{"compound": "orthorhombic CsCaP3O9", "space_group": "Pnma, #62", "method": "r2SCAN", "VB1–VB2 splitting [eV]": 0.00}
{"compound": "yavapaiite-type SrGeP2O8", "space_group": "C2/m, #12", "system": "under uniaxial strain of -0.5% in the [010] direction", "method": "r2SCAN", "remark": "without LO-TO splitting", "highest Γ-point phonon frequency [cm⁻¹]": 1210}
{"compound": "tetragonal Ba2Sc2O5", "space_group": "P4/mmm, #123", "method": "r2SCAN", "electronic part of the relative permittivity at the r²SCAN level": 4.14}
{"compound": "bct In", "measured": "C11 44.5 GPa (single crystal, 293 K), C12 40 GPa (single crystal), C13 40.5 GPa (single crystal, 293 K), C33 44.4 GPa (single crystal, 293 K), C44 6.52 GPa (tetragonal, single crystal), C66 12.2 GPa (tetragonal, single crystal, 300 K, adiabatic)", "method": "rVV10", "remark": "in the listed cell's axes, as a mean over any domains of the calculated Fm-3m structure", "elastic modulus C11 [GPa]": 40.2, "elastic modulus C12 [GPa]": 28.7, "elastic modulus C13 [GPa]": 33.8, "elastic modulus C33 [GPa]": 35.1, "elastic modulus C44 [GPa]": 5.8, "elastic modulus C66 [GPa]": 0.65}
{"compound": "rhombohedral CaLa4Y3Se8", "space_group": "R-3m, #166", "method": "r2SCAN+rVV10", "intraband plasma frequency [eV]": 4.36, "√⟨v_F²⟩ [×10⁵ m/s]": 6.04, "ρλ [×10⁻¹⁶ Ω m²]": 16.8, "ħω_p,min [eV]": 4.31, "Drude plasma energy (maximum over directions) [eV]": 4.47, "resistivity × MFP along the best axis [×10⁻¹⁶ Ω m²]": 16.2}
{"compound": "orthorhombic Ba2OSe", "space_group": "Pmn21, #31", "system": "O vacancy defect", "method": "r2SCAN+rVV10 with HSE06 band edges", "remark": "further charges may be stable", "(+2/+1) defect level above the top of the valence band [eV]": 1.24, "(+2/+1) defect level below the bottom of the conduction band [eV]": 1.66, "(+1/0) defect level above the top of the valence band [eV]": 2.42}
{"compound": "rhombohedral Y3HfCo8", "space_group": "R3m, #160", "method": "r2SCAN", "enthalpy of formation [eV per atom]": -0.1}
{"compound": "P63/mmc Ru(10-10) on P63/mmc VP(10-10)", "method": "r2SCAN+rVV10", "ideal work of separation (W_sep) [J/m^2]": 4.39, "shortest interfacial contact distance [Å]": 2.21, "Φ(film) − Φ(substrate) [eV]": -0.09}
{"compound": "tetragonal La12InSn3", "space_group": "P4/mmm, #123", "method": "r2SCAN", "remark": "metallic, and in good metals electrons carry most of the heat", "bulk-to-shear modulus ratio": 1.61, "speed of sound (longitudinal) [km/s]": 3.25, "sound velocity v_T (shear mode) [km/s]": 1.89, "average acoustic velocity [km/s]": 2.10, "θ_D [K]": 196, "minimum lattice thermal conductivity [W m-1 K-1]": 0.39}
{"compound": "tetragonal Fe5SiB2", "space_group": "I4/mcm, #140", "measured": "magnetic anisotropy constant 0.3 MJ/m³ (roughly, at 300 K, from magnetisation measurements), saturation moment per atom 1.133 μB (tetragonal Cr5B3 type, ceramic, 5 K, SQUID magnetometry)", "method": "r2SCAN + spin-orbit coupling", "magnetocrystalline anisotropy constant [MJ/m³]": -0.64, "magnetocrystalline energy [meV per magnetic atom]": -0.063, "spin magnetisation [T]": 1.67}
{"compound": "TmGaSi", "space_group": "I41md", "method": "r2SCAN with the coupling to phonons", "linear specific heat coefficient at the r2SCAN level [mJ/(mol K²)]": 1.10}
{"compound": "rhombohedral Ca3RuO6", "space_group": "R-3, #148", "system": "300 K", "method": "r2SCAN", "force from third-order IFCs as % of that from second-order IFCs at classical thermal displacements": 16, "% of heat-carrying phonon scattering from 4ph processes": 3, "wave-like tunneling share of κ_L in percent": 7}
{"compound": "Na2AuBi", "space_group": "Cmcm", "method": "optB86b-vdW", "calculated E_g^dir [eV]": 0.369}
{"compound": "rhombohedral Sc8C3N", "space_group": "R-3m, #166", "method": "r2SCAN", "calculated E_g [eV]": 0.0}
{"compound": "orthorhombic NiAsP", "space_group": "Pmn21, #31", "method": "r2SCAN", "atomic volume [Å³/atom]": 15}
{"compound": "orthorhombic PdGeS", "space_group": "Pca21, #29", "system": "holes", "method": "r2SCAN + spin-orbit coupling", "remark": "The undoped crystal's own electrons and holes change the coefficient by 10 μV/K or more up to 10¹⁸ per cm³ at 300 K, up to 10¹⁹ at 600 K and up to 10²⁰ at 900 K, and the second set's often at heavier doping and lower temperature too. Those values, of which some even have their sign reversed, hang on the gap, and on giving electrons and holes the same relaxation time. r2SCAN usually makes a gap too narrow. HSE06 gives these bands a gap of 0.46 eV", "maximum power factor per unit relaxation time (PF/τ) for Seebeck magnitudes ≥ 100 μV/K at room temperature [×10¹⁰ W/(m K² s)]": 11}
{"compound": "Rh6IrPd", "space_group": "C2/m", "method": "r2SCAN", "ε_1 at 633 nm": -36, "ε_2 at 633 nm": 32}
{"compound": "orthorhombic FePt2Pd", "space_group": "Pmmm, #47", "method": "PBEsol", "incompressibility [GPa]": 237}
{"compound": "triclinic SrCu(CO3)2", "space_group": "P-1, #2", "method": "r2SCAN", "incompressibility [GPa]": 62}
{"compound": "hexagonal Au2Bi3", "space_group": "P63/mmc, #194", "system": "neutral Bi vacancy defect (6-fold site), supercell size: 30 atoms", "method": "r2SCAN+SOC", "density of states within about 0.4 eV of the Fermi energy [states/eV per atom]": 0.438}
{"compound": "cubic Mg2Ge", "system": "electrons", "method": "HSE06 + spin-orbit coupling", "Seebeck coefficient S at room temperature and doping concentration 1e+18 cm⁻³ [μV K⁻¹]": -417, "Seebeck coefficient S at room temperature and doping concentration 1e+19 cm⁻³ [μV K⁻¹]": -226, "Seebeck coefficient S at room temperature and doping concentration 1e+20 cm⁻³ [μV K⁻¹]": -81, "Seebeck coefficient S at room temperature and doping concentration 1e+21 cm⁻³ [μV K⁻¹]": -31}
{"compound": "VNiRuPt", "space_group": "Pmmm", "method": "r2SCAN", "unscreened free-carrier plasma energy ħω_p [eV]": 4.82, "lowest of the three principal unscreened plasma energies [eV]": 4.64, "LSPR quality factor −ε′/ε″ (λ = 633 nm)": 0.01, "solar energy absorption of an opaque layer [%]": 34, "visible light transmittance of a 10 nm film [%]": 8, "width of the hyperbolic frequency range [eV]": 0.00}
{"compound": "AlB2-type CrB2", "system": "under biaxial strain of +0.75% in the (11-20) plane", "method": "PBEsol+DMFT", "largest local d moment surviving at long times in the paramagnet [μB]": 1.105, "largest unscreened (instantaneous) d-shell local moment [μB]": 2.173, "mass enhancement m*/m": 2.708}
{"compound": "B1 PbSe", "measured": "cohesive energy 523 kJ/mol (heats of formation), formation enthalpy -98.5 kJ/mol (298.15 K, mean of electrochemical cell and calorimetry values)", "method": "the RPA on formation and cohesion (on r2SCAN's orbitals)", "cohesive energy E_coh from ACFDT-RPA [eV per atom]": 3.32, "random-phase-approximation (RPA) formation energy [eV per atom]": -0.63}